GGA-PBEsol run on dicalcium silicide (Ca₂Si) (space group Fm3̄m, no. 225) finished: Poisson's ratio (Hill average) = 0.232, longitudinal speed of sound in a polycrystal = 6.012 km/s, transverse speed of sound in a polycrystal = 3.552 km/s, elastic Debye temperature = 378.3 K
GGA-PBEsol run on zinc-blende indium phosphide finished: Poisson's ratio (Hill average) = 0.293, Vickers hardness (empirical estimate) = 4.875 GPa, longitudinal speed of sound in a polycrystal = 4.800 km/s, transverse speed of sound in a polycrystal = 2.599 km/s, elastic Debye temperature = 294.0 K; vs expt.: Poisson's ratio 0.292 (isotropic average of measured elastic constants), Knoop hardness 535 kgf/mm², or 5.25 GPa (zincblende, 300 K), longitudinal speed of sound 5.13 km/s (zincblende, 300 K), transverse speed of sound 3.1 km/s (zincblende, 300 K), Debye temperature 424 K (zincblende, 200 K, calorimetric)
GGA-PBEsol run on cubic cadmium fluoride, with the lattice vectors of HgF₂ finished: Poisson's ratio (Hill average) = 0.371, longitudinal speed of sound in a polycrystal = 4.069 km/s, transverse speed of sound in a polycrystal = 1.844 km/s, elastic Debye temperature = 255.5 K; vs expt.: unstrained CdF2 (CaF2 type, Fm-3m): Debye temperature 317 K (298 K, diffraction, X-ray Debye-Waller factors); unstrained CdF2 (fluorite, Fm-3m): Poisson's ratio 0.358 (295 K, Hill average of single-crystal constants, ultrasonic pulse), longitudinal speed of sound 4.838 km/s (295 K, Hill average of single-crystal constants, ultrasonic pulse), transverse speed of sound 2.26 km/s (295 K, Hill average of single-crystal constants, ultrasonic pulse)
GGA-PBEsol run on zinc-blende magnesium selenide finished: Poisson's ratio (Hill average) = 0.358, longitudinal speed of sound in a polycrystal = 4.561 km/s, transverse speed of sound in a polycrystal = 2.147 km/s, elastic Debye temperature = 242.4 K
GGA-PBEsol run on magnesium plumbide (Mg₂Pb) (space group Fm3̄m, no. 225) finished: Poisson's ratio (Hill average) = 0.256, longitudinal speed of sound in a polycrystal = 3.606 km/s, transverse speed of sound in a polycrystal = 2.065 km/s, elastic Debye temperature = 229.0 K; vs expt.: Poisson's ratio 0.21, Debye temperature 275 K (from elastic constants, from measured elastic constants)
GGA-PBEsol run on cubic dicalcium germanide finished: Poisson's ratio (Hill average) = 0.228, longitudinal speed of sound in a polycrystal = 5.009 km/s, transverse speed of sound in a polycrystal = 2.972 km/s, elastic Debye temperature = 315.2 K
GGA-PBE run on rock-salt KCl (space group Fm-3m) finished: Poisson's ratio (Hill average) = 0.265, longitudinal speed of sound in a polycrystal = 3.913 km/s, transverse speed of sound in a polycrystal = 2.212 km/s, elastic Debye temperature = 230.4 K; vs expt.: Poisson's ratio 0.277 (isotropic average of measured elastic constants), longitudinal speed of sound 3.945 km/s (rock salt, 295 K, Hill average from single-crystal elastic constants, ultrasonic pulse), transverse speed of sound 2.187 km/s (rock salt, 295 K, Hill average from single-crystal elastic constants, ultrasonic pulse), Debye temperature 240 K (from elastic constants)
GGA-PBEsol run on rock-salt sodium fluoride finished: Poisson's ratio (Hill average) = 0.234, longitudinal speed of sound in a polycrystal = 5.714 km/s, transverse speed of sound in a polycrystal = 3.365 km/s, elastic Debye temperature = 478.1 K; vs expt.: Poisson's ratio 0.236 (isotropic average of measured elastic constants), longitudinal speed of sound 5.666 km/s (isotropic speed), transverse speed of sound 3.33 km/s (isotropic speed), Debye temperature 491.5 K (from elastic constants, ultrasonic elastic constants at low temperature)
LDA run on B1 cesium fluoride finished: Poisson's ratio (Hill average) = 0.340, longitudinal speed of sound in a polycrystal = 3.149 km/s, transverse speed of sound in a polycrystal = 1.550 km/s, elastic Debye temperature = 178.2 K; vs expt.: Poisson's ratio 0.323 (NaCl structure, polycrystal, 298 K, Voigt-Reuss-Hill average of single-crystal constants, from single-crystal elastic constants), Debye temperature 245 K (from measurements near half the Debye temperature)
GGA-PBEsol run on c-boron arsenide finished: Poisson's ratio (Hill average) = 0.148, Vickers hardness (empirical estimate) = 19.48 GPa, longitudinal speed of sound in a polycrystal = 7.713 km/s, transverse speed of sound in a polycrystal = 4.957 km/s, elastic Debye temperature = 679.7 K; vs expt.: Poisson's ratio 0.22 (cubic), microindentation hardness 19 GPa (sphalerite, approximate value), Debye temperature 800 K (zincblende)
GGA-PBEsol run on cubic perovskite CsCaBr3 (space group Pm-3m) finished: Poisson's ratio (Hill average) = 0.274, longitudinal speed of sound in a polycrystal = 3.163 km/s, transverse speed of sound in a polycrystal = 1.766 km/s, elastic Debye temperature = 177.5 K
GGA-PBEsol run on Al₃Rh (space group Pm3̄m, no. 221) finished: Poisson's ratio (Hill average) = 0.341, longitudinal speed of sound in a polycrystal = 6.353 km/s, transverse speed of sound in a polycrystal = 3.119 km/s, elastic Debye temperature = 430.8 K